DFT results

Al2MgO10Ti3 (space group Cm, No. 8) by r2SCAN -> elastic shear modulus 88 GPa, modulus of elasticity in tension 229 GPa
Co7Pt (space group Fm-3m), +3% biaxial strain in the (001) plane by PBEsol+SOC -> average DOS within approximately ±0.2 eV of the Fermi level 1.182 states/eV per atom, highest spin moment of any atom 1.768 μB, largest single-atom μ_orb (magnitude) 0.071 μB
CoMn5 (space group C2/m, No. 12) by r²SCAN with spin–orbit coupling -> μ_orb of Co (spins ∥ b) 0.050 μB
Ti3AuO (space group Pm-3m) by r2SCAN -> imaginary part of the dielectric constant due to interband transitions at 3 eV 8.0, imaginary part of the dielectric constant due to interband transitions at 5 eV 9.4
C5NbW4 (space group Amm2, No. 38) by r2SCAN -> room-temperature resistivity 16 μΩ-cm
ordered CuGa0.75Al0.25Se2 (space group P1, No. 1) by r2SCAN (remark: signs depend on the cell's orientation) -> d12 (SHG) -38.4 pm/V, d13 (SHG) 37.2 pm/V, d14 (SHG) -26.9 pm/V, d16 (SHG) 3.13 pm/V, d33 (SHG) 2.92 pm/V, d22 (SHG) -2.64 pm/V
I5K2NORu (space group Pnma, No. 62) by r²SCAN+rVV10 -> electron effective mass for density of states calculations 1.4 mₑ, conduction-band effective DOS at 300 K 4e+19 per cm³, E_CB2 − E_CB1 0.08 eV, effective hole mass 1.4 mₑ, m*_DOS,h 3.2 mₑ, N_v at 300 K 1.4e+20 per cm³
NiSi3Y (space group Cmmm, No. 65) by HSE06+D3 -> θ_D 610 K; vs experiment: Debye temperature 466 K (orthorhombic Cmmm, single crystal, calorimetric, thermal relaxation calorimetry)
ordered Sn0.5Ge0.1875Si0.3125 (space group Pm, No. 6), Bi dopant on a Sn site (site 7 of 8), 1 out of 16 by vdW-DF2 -> average DOS within approximately ±0.4 eV of the Fermi level 0.163 states/eV per atom
ZnV3O7 (space group P-1), Zn 2p3/2 core level by HSE06 -> BE relative to the VBM 1017.06 eV
Ba2SbS3 (space group Immm) by r²SCAN+rVV10 -> 11 component of the elastic stiffness tensor in Voigt notation 58.6 GPa, 12 component of the elastic stiffness tensor in Voigt notation 24.3 GPa, 13 component of the elastic stiffness tensor in Voigt notation 21.3 GPa, 22 component of the elastic stiffness tensor in Voigt notation 124 GPa, 23 component of the elastic stiffness tensor in Voigt notation 20.8 GPa, 33 component of the elastic stiffness tensor in Voigt notation 122 GPa
molybdenum borocarbide (space group Cmcm, No. 63) by r2SCAN -> elastic shear modulus 196 GPa, modulus of elasticity in tension 491 GPa, lateral contraction ratio ν 0.25, density 8.63 g/cm^3, hydrostatic bulk modulus 333 GPa, universal anisotropic index 0.12; vs experiment: Young's modulus 460 GPa (orthorhombic), density 8.74 g/cm³ (from unit cell)